Computed values

[PBEsol] NaLi2Sb (space group Fm-3m), at 2.5 GPa: mean atomic volume = 18 Å^3/atom
[PBEsol] Sb2Se3, sheet: ΔE_f = -0.2 eV atom⁻¹
[TPSS] rock-salt LiCl (space group Fm-3m), -3% biaxial strain in the (110) plane: theoretical E_g (direct) = 6.721 eV; vs experiment: unstrained LiCl (Fm-3m): band gap 9.4 eV
[PBE] rock-salt YP: net magnetization = 0.0 μ_B/atom
[PBEsol] tetragonal HfH2, under biaxial strain of +1.6% in the (001) plane, other dimensions fixed: resistivity ρ at 300 K = 12 μΩ-cm
[PBEsol] LiPd2H (space group I4/mmm): Allen–Dynes logarithmic average frequency = 21.5 meV, λ × mean-squared phonon energy = 553 meV²
[PBE] La2Pt2Pb (space group P4/mbm): density = 11.34 g/cm3, ΔE vs. competing phases = -42 meV per atom, cohesive energy per atom = 5.53 eV atom⁻¹, total DOS at the Fermi energy = 0.52 per eV per atom
[HSE06] chalcopyrite CuGaTe2 (space group I-42d): theoretical smallest direct band-gap energy E_g,dir = 1.38 eV; vs experiment: band gap 1.18 eV (chalcopyrite)
[PBEsol] Be2TeSe (space group P-4m2): ε_s = 8
[r2SCAN] Mg3ReN4 (space group I-42m): mean atomic volume = 13 Å^3/atom
[GFN1-xTB (tight binding)] Ga3AlP3Sb (space group Amm2): min. optical phonon freq. at Γ (imag. as negative) = 34.22 1/cm
[phonons alone in r2SCAN, at 300 K] TiGa2 (space group Cmmm): electron mean free path λ at 300 K (r2SCAN) = 8.9 nm
[r2SCAN+rVV10] RuOsGe2Si (space group Pbcn): net magnetization = 0.0 μ_B/atom
[r2SCAN+rVV10] NaScZrTe4 (space group R3m): exfoliation energy per unit area = 26.9 meV/Å^2, exfoliation energy excluding the vdW contribution = 11.6 meV/Å^2
[r2SCAN+rVV10] BaLa2S4 (space group I-42d): net magnetization = 0.0 μ_B/atom
[r2SCAN] Y2ReRu3 (space group P63/mmc): ΔE_f = -0.3 eV atom⁻¹
[r2SCAN+U] MnVO3 (space group P-1): density = 4.82 g/cm3, ΔE vs. competing phases = 11 meV per atom
[r2SCAN] BaMgNH (space group R-3m): net magnetization = 0.0 μ_B/atom
[PBEsol] NiAs-type PtSn (space group P63/mmc): electrical resistivity due to phonon scattering at 300 K along the least resistive direction = 6.24 μΩ-cm, resistivity anisotropy ρ_max/ρ_min = 2.29, resistivity of a square wire of width 8 nm at 300 K = 16.1 μΩ-cm
[r2SCAN] ScTc (space group Pm-3m): density = 6.92 g/cm3, ΔE vs. competing phases = 242 meV per atom, cohesive energy per atom = 5.16 eV atom⁻¹, total DOS at the Fermi energy = 1.28 per eV per atom
[r2SCAN] LiScMg2Sn2 (space group P-4m2): density = 3.67 g/cm3, ΔE vs. competing phases = 74 meV per atom, cohesive energy per atom = 2.97 eV atom⁻¹
[PBEsol] Cd4SiS6 (space group Cc), +3% shear strain between [010] and [001]: theoretical E_g (direct) = 1.395 eV; vs experiment: unstrained Cd4SiS6 (monoclinic, Cc): band gap 2.75 eV
[PBE] TiWRuIr (space group P4mm), keeping the TiWRuCu lattice: density of states N(E) averaged over approximately E_F ± 0.2 eV = 1.051 states/eV per atom, mean Fermi velocity ⟨v_F⟩ = 2.801 10⁵ m/s
[PBE] Cr4B9 (space group R3m): mean atomic volume = 8 Å^3/atom
[HSE06] KNaSO4 (space group I-4): theoretical smallest direct band-gap energy E_g,dir = 6.90 eV, density = 2.26 g/cm3, ΔE vs. competing phases = 47 meV per atom
[AM05] B2 YZn (space group Pm-3m), (001) biaxial strain, ε = +2%: mean atomic volume = 22 Å^3/atom; vs experiment: unstrained YZn (Pm-3m): volume 22.56 Å³/atom (diffraction)
[HSE06] ZnAs2 (space group Pna21): theoretical smallest direct band-gap energy E_g,dir = 1.86 eV; vs experiment: ZnAs2 (P21/c): band gap 0.9 eV (298 K)
[derived from HSE06 and from r2SCAN's bands fitted to HSE06's (with spin-orbit coupling)] Ba2HgCdTe4 (space group P21/m), temperature: 300, bands: hse06, carriers: electrons, doping: 19: theoretical band gap including spin-orbit coupling = 1.52 eV
[r2SCAN] ZrAl4C4 (space group P-3m1), spin-paired calculation: shear modulus μ = 138 GPa, E = 331 GPa
[r2SCAN+rVV10] Sc2(SO4)3 (space group R-3c): ΔE_f = -2.3 eV atom⁻¹; vs experiment: Sc2(SO4)3 (R-3): formation enthalpy -881 kcal/mol (298 K, solution calorimetry)
[PBEsol] Cs2ZnO2 (space group Ibam): density = 5.50 g/cm3
[HSE06] Mg2ScNbO6 (space group R3): theoretical smallest direct band-gap energy E_g,dir = 5.53 eV